| Compound | Symmetry | System | Theory | Remark | Result | experimental value |
|---|---|---|---|---|---|---|
| tetragonal Ca4O24Re2Sr7W2 | I4_1/a, No. 88 | - | DFT (r2SCAN) | - | formation energy per atom -2.85 eV/atom | - |
| Zn3Mn9O16 | P-4m2 | - | r2SCAN+U shifted to the HSE06 gap | - | n(0) 2.13; electronic dielectric constant 4.54; refractive index at 589 nm 2.22; long-wavelength birefringence 0.289; optical birefringence at 589 nm 0.309; Abbe number 14 | - |
| cubic Fe2Rh | Fd-3m, No. 227 | - | DFT (r2SCAN) | - | formation energy per atom 0.02 eV/atom | - |
| tetragonal O4Sn2Ti | P4_2/mbc, No. 135 | - | r2SCAN + SOC | - | spin-splitting energy ΔE (VB) 0.00 meV; linear spin-splitting coefficient for holes 0.00 eV Å; conduction-band spin splitting Δ_c 0.00 meV; spin-splitting parameter α of the conduction band 0.00 eV Å | - |
| triclinic Li2O4Rb2Si | P-1, No. 2 | aluminum replacing silicon, Δμ at the growth limit of lowest defect ΔH_f | r2SCAN with HSE06 band edges | - | formation energy in the +1 charge state with the Fermi level at the valence band maximum 0.99 eV; formation energy in the 0 charge state with the Fermi level at the valence band maximum 1.15 eV; formation energy in the -1 charge state with the Fermi level at the valence band maximum 2.67 eV | - |
| La3ZnGaSe7 | P63 | Se vacancy, site 6c at 0.09 0.57 0.73 | r2SCAN+rVV10 with HSE06 band edges | further charges may be stable | ZPL energy for electron capture by the +2 charge state 1.39 eV; lattice reorganization energy λ (e⁻ capture, initial q = +2) 0.84 eV; mean phonon energy E_ph for capture of an electron by the +2 charge state 6 meV; lower bound on the Huang–Rhys factor S for electron capture in charge state +2 151.4; classical electron capture barrier ΔE_b (initial charge +2) 0.09 eV; luminescence peak if a centre of charge +2 captures an electron radiatively 0.56 eV | - |
| ScCo4Cd | F-43m | double counting: fixed, bands: r2scan, kelvin: 600 | r2SCAN+DMFT at 600 K with a fixed double counting | with mostly assumed scattering | electronic thermal conductivity κ_e in the paramagnetic state at 600 K from DMFT 20.6 W m-1 K-1 | - |
| Pt3CuB | R-3m | - | DFT (r2SCAN) | - | unscreened intraband plasma energy 5.34 eV; lowest volume plasmon energy E_p 20.87 eV; plasmonic quality factor −ε_1/ε_2 at 633 nm 0.49; α_s (opaque sample) 36 %; luminous transmittance of a 10 nm thick film 29 %; width of the hyperbolic region 0.00 eV | - |
| tetragonal Ba5Bi2OSe | P4/mmm, No. 123 | - | r2SCAN + SOC | The undoped crystal's own electrons and holes change the coefficient by 10 μV/K or more up to 10¹⁸ per cm³ at 600 K and up to 10¹⁹ at 900 K, and the second set's often at heavier doping and lower temperature too. Those values hang on the gap, and on giving electrons and holes the same relaxation time. r2SCAN usually makes a gap too narrow. HSE06 gives these bands a gap of 0.44 eV | intrinsic a-axis conductivity per unit relaxation time (σ_a/τ) at T = 300 K 0.0057 ×10¹⁸ per Ω m s; intrinsic a-axis conductivity per unit relaxation time (σ_a/τ) at T = 600 K 0.24 ×10¹⁸ per Ω m s; intrinsic a-axis conductivity per unit relaxation time (σ_a/τ) at T = 900 K 1.0 ×10¹⁸ per Ω m s; intrinsic σ/τ along c at 300 K 0.00054 ×10¹⁸ per Ω m s; intrinsic σ/τ along c at 600 K 0.020 ×10¹⁸ per Ω m s; intrinsic σ/τ along c at 900 K 0.091 ×10¹⁸ per Ω m s | - |
| orthorhombic Cr2FeS3Se | Imm2, No. 44 | - | DFT (r2SCAN) | - | formation energy relative to the convex hull 2 meV/atom; cohesive energy per atom 4.16 eV/atom; crystal density 4.31 g/cc | - |
| monoclinic As4Cu2Fe2Sr3 | P2/c, No. 13 | - | DFT (r2SCAN) | - | shear modulus G 40.9 GPa; E-modulus 102 GPa; Poisson's ratio 0.24; crystal density 5.53 g/cc; bulk modulus (K) 64.9 GPa; universal anisotropy index A^U 0.17 | - |
| hexagonal C2SiTa2Zr | P6_3mc, No. 186 | in the ZrTa2AlC2 lattice | SCAN | - | D(E) averaged from about 0.4 eV below to about 0.4 eV above E_F 0.362 states/eV per atom | - |
| orthorhombic ClGaSe | Pnnm, No. 58 | - | r2SCAN+rVV10 shifted to the HSE06 gap | - | index of refraction for a-polarized light (589 nm) 2.34; index of refraction along b at a wavelength of 589 nm 2.20; refractive index at 589 nm for light polarized along c 2.37 | - |
| Hg3GaAsSCl4 | P63mc | - | r2SCAN+rVV10 | - | formation energy per atom -0.84 eV/atom | - |
| cubic ordered PdIn1.5Ga0.5 | Pn-3m, No. 224 | - | DFT (r2SCAN) | - | formation energy per atom -0.44 eV/atom | - |
| monoclinic Bi7PbRu4 | Cm, No. 8 | - | hybrid DFT (HSE06) | - | formation energy per atom 0.01 eV/atom | - |
| tetragonal C2CuK | P4/mmm, No. 123 | - | LDA+SOC | - | atomic volume 20.5 Å3/atom | C2CuK (P42/mmc): volume 22.92 Å³/atom (diffraction) |
| orthorhombic AgNbO7Se2 | Cmcm, No. 63 | - | r2SCAN+rVV10 | - | calculated 1L band gap 1.90 eV | - |
| orthorhombic CuLaO3 | Ama2, No. 40 | - | DFT (r2SCAN) | - | average frequency weighted by the La partial VDOS 137 cm⁻¹; average frequency weighted by the Cu partial VDOS 276 cm⁻¹; average frequency weighted by the O partial VDOS 412 cm⁻¹ | - |
| tetragonal Ba4Nb4O11 | P4/mmm, No. 123 | - | DFT (r2SCAN) | - | atomic volume 14.5 Å3/atom | - |
| cubic CoGaHfRu | F-43m, No. 216 | - | PET-OMat-S (machine-learned potential) | - | G_VRH 86.09 GPa; Hill-averaged Young's modulus 223.8 GPa; second-order elastic constant C11 295.2 GPa; second-order elastic constant C12 131.6 GPa; second-order elastic constant C44 89.09 GPa; Poisson's ratio from the Hill-averaged bulk and shear moduli 0.300 | - |
| monoclinic CN3Nb2Ta2 | Cm, No. 8 | - | SevenNet-l3i5 (machine-learned potential) | - | atomic volume 11.0 Å3/atom | - |
| triclinic CaGeMn2N4 | P1, No. 1 | - | DFT (r2SCAN) | - | crystal density 5.10 g/cc; formation energy with respect to competing phases 69 meV/atom; cohesive energy per atom 4.58 eV/atom; density of states at the Fermi energy 0.15 per eV per atom | - |
| monoclinic MnC6N6H8O2 | C2/m, No. 12 | - | LDA+U | - | maximum spin magnetic moment on a single atom 4.575 μB | - |
| tetragonal BaIr4Sn6 | I-42m, No. 121 | neutral vacant iridium site, Ir-rich regime | DFT (r2SCAN) | - | formation energy without structural relaxation 1.96 eV; change in net magnetic moment 0.0 μB | - |
| tetragonal HfP2 (hafnium diphosphide) | P4/nmm, No. 129 | - | DFT (r2SCAN) | - | calculated energy band gap 0.00 eV | - |
| hexagonal ScTe (scandium monotelluride) | P6_3/mmc, No. 194 | (20-23)-oriented surface | DFT (r2SCAN) | perhaps lowered by a distortion | surface energy 0.69 J/m² | - |
| trigonal HfN4Nb2Zr | P3m1, No. 156 | in the HfZrRu2N4 lattice | mBEEF | - | D(E) averaged from about 0.2 eV below to about 0.2 eV above E_F 0.368 states/eV per atom | - |
| tetragonal MnS2Zn | P-4m2, No. 115 | (112)-oriented surface | DFT (r2SCAN) | - | VBM depth below vacuum 6.06 eV | - |
| monoclinic CaAl2O4 (calcium monoaluminate) | P2_1, No. 4 | - | DFT (r2SCAN) | signs depend on the cell's orientation | Pockels tensor component r22 -1.31 pm/V; Pockels tensor component r12 -0.75 pm/V; Pockels tensor component r32 -0.59 pm/V; Pockels tensor component r52 0.55 pm/V; Pockels tensor component r41 -0.20 pm/V; Pockels tensor component r61 0.17 pm/V | - |
| orthorhombic Al2B3N5 | Imm2, No. 44 | (001) biaxial strain, ε = +2% | PBEsol+D3(BJ) | - | calculated minimum direct energy gap 3.018 eV | - |
| cubic CuTi3 | Pm-3m, No. 221 | - | BLYP | - | D(E) averaged from about 0.2 eV below to about 0.2 eV above E_F 1.717 states/eV per atom; mean carrier speed at the Fermi energy 1.678 10⁵ m/s | - |